When tantalum tungsten carbide (TaWC) [#156] is calculated with r²SCAN, the lowest q = 0 optical phonon frequency ν_opt (minus sign if imaginary) is 137.8 cm⁻¹, the basal-plane ρe-ph at room temperature is 13.23 μΩ·cm, the phonon contribution to the c-axis resistivity at room temperature is 10.09 μΩ·cm, the λ is 0.375 and the mean free path le of conduction electrons at room temperature is 9.563 nm.

When the Ti-Al-Ru compound TiAl₂Ru₃ [#123] is calculated with MACE-MPA-0 (machine-learned potential), the lowest q = 0 optical phonon frequency ν_opt (minus sign if imaginary) is 115.8 cm⁻¹.

When Pt2Co2GeSi3 [Pm] is calculated with MACE-MPA-0 (machine-learned potential), the lowest q = 0 optical phonon frequency ν_opt (minus sign if imaginary) is 71.44 cm⁻¹.

We ran PET-OMat-S (machine-learned potential) on NbMo3 [P4/mmm] and found that its lowest q = 0 optical phonon frequency ν_opt (minus sign if imaginary) is 157.2 cm⁻¹.

We ran PET-OMAD-S (machine-learned potential) on titanium tantalum germanide (TiTaGe₂) [#166] and found that its lowest q = 0 optical phonon frequency ν_opt (minus sign if imaginary) is 137.8 cm⁻¹.

We ran MACE-MPA-0 (machine-learned potential) on rutile OsO₂ and found that its lowest q = 0 optical phonon frequency ν_opt (minus sign if imaginary) is 102.8 cm⁻¹.

We ran PBE on zinc-blende GaSb [F-43m] (+3% biaxial strain in the (001) plane) and found that its lowest q = 0 optical phonon frequency ν_opt (minus sign if imaginary) is 205.4 cm⁻¹.

When Li₄SiCS₆ [#5] is calculated with PET-OMat-S+D3(BJ) (machine-learned potential), the lowest q = 0 optical phonon frequency ν_opt (minus sign if imaginary) is -180.0 cm⁻¹.

We ran SCC-DFTB (tight binding) on hcp Ag [#194] and found that its lowest q = 0 optical phonon frequency ν_opt (minus sign if imaginary) is 39.53 cm⁻¹.

When hcp Cd is calculated with PBE, the lowest q = 0 optical phonon frequency ν_opt (minus sign if imaginary) is 33.71 cm⁻¹.

When ordered Cd₀.₂₅Hg₀.₇₅Se [#215] ((001) biaxial strain, ε = -1%) is calculated with r²SCAN, the lowest q = 0 optical phonon frequency ν_opt (minus sign if imaginary) is 11.78 cm⁻¹.

We ran PBEsol on aluminum arsenide (AlAs) ((111) biaxial strain, ε = -2%) and found that its lowest q = 0 optical phonon frequency ν_opt (minus sign if imaginary) is 362.2 cm⁻¹, its average κL at room temperature is 73.28 W/(m·K), its phonon thermal conductivity κph in the plane normal to c at room temperature is 71.57 W/(m·K), its κL along the c axis at room temperature is 76.69 W/(m·K) and its isotropic average of the lattice thermal conductivity tensor at room temperature in the absence of isotopic disorder is 73.28 W/(m·K). Measurements on unstrained AlAs (F-43m) find a thermal conductivity of 98 W/(m K) (300 K). Measurements on unstrained AlAs (sphalerite, F-43m) find a thermal conductivity of 84 W/(m K) (300 K). Measurements on unstrained AlAs (zincblende, F-43m) find a thermal conductivity of 0.91 W/(cm K) (300 K).